Calculated properties

We ran hybrid DFT (HSE06) on HgZn15Ga2Al2S16Cl12 (P2, monoclinic) and found that its theoretical band-gap energy is 2.56 eV.
We ran HSE06+D3 on chalcopyrite ZnSiSb2 and found that its theoretical band-gap energy is 1.19 eV.
When Ba2MgAg (Amm2) is calculated with DFT (r2SCAN), the magnetic moment is 0.03 μ_B/atom.
When V3Rh2 (I4/mmm, tetragonal) is calculated with DFT (r2SCAN), the volume per atom is 13.5 A^3/atom.
We ran DFT (r2SCAN) on V2O5 (Cc, monoclinic) and found that its E_form is -2.46 eV atom⁻¹. In the lab, V2O5 (Pmmn) shows a formation enthalpy of -1550 kJ/mol (298 K, Kubaschewski thermochemical tables).
When Ba4La4Cu4O9(BO3)3 (Pmm2, orthorhombic) is calculated with r2SCAN+U, the number of 5p electrons per barium atom in filled states is 5.9, the DOS-weighted average of E − EF over occupied Ba 5p states is -12.88 eV, the number of 5d electrons per lanthanum atom in filled states is 1.2, the DOS-weighted average of E − EF over occupied La 5d states is -4.61 eV, the number of 4f electrons per lanthanum atom in filled states is 0.2 and the DOS-weighted average of E − EF over occupied La 4f states is -3.55 eV.
When P on the As site in Sr2Zn2As3 (C2/m, monoclinic) (4i, frac. coords. 0.11 0 0.96, growth conditions minimizing the defect's E_form) is calculated with r2SCAN with HSE06 band edges, the defect formation energy with EF halfway between the VBM and CBM is 0.05 eV.
We ran r2SCAN+rVV10 on VRhBi (F-43m, cubic) and found that its B0 is 129 GPa.
We ran r2SCAN with hybrid band edges on the a-Zr0.7Zn0.3O1.24N0.31/4H-SiC interface (remark: a learned potential made the glass) and found that its ΔEv (barrier for holes) is 1.035 eV.
When mobile electrons in Ag2Cu2TiS4 (I-42m, tetragonal) is calculated with HSE06 + SOC, the Seebeck coefficient S at T = 600 K and doping concentration 1e+18 cm⁻³ is -724 μV K⁻¹, the Seebeck coefficient S at T = 600 K and doping concentration 1e+19 cm⁻³ is -526 μV K⁻¹, the Seebeck coefficient S at T = 600 K and doping concentration 1e+20 cm⁻³ is -331 μV K⁻¹ and the Seebeck coefficient S at T = 600 K and doping concentration 1e+21 cm⁻³ is -156 μV K⁻¹.
We ran PET-OMAD-S (machine-learned potential) on ScPd2Cu (P4/mmm, tetragonal) and found that its E_form is -0.72 eV atom⁻¹.
We ran DFT (r2SCAN) on Sc4PdAgGa2 (R-3m, rhombohedral) and found that its plasma energy is 3.41 eV, its rms band velocity at the Fermi level is 4.09 ×10⁵ m/s, its figure of merit ρ0λ is 19.1 ×10⁻¹⁶ Ω m², its minimum unscreened plasma frequency is 3.40 eV, its maximum plasma frequency is 3.43 eV and its ρλ along the most favorable axis is 19.0 ×10⁻¹⁶ Ω m².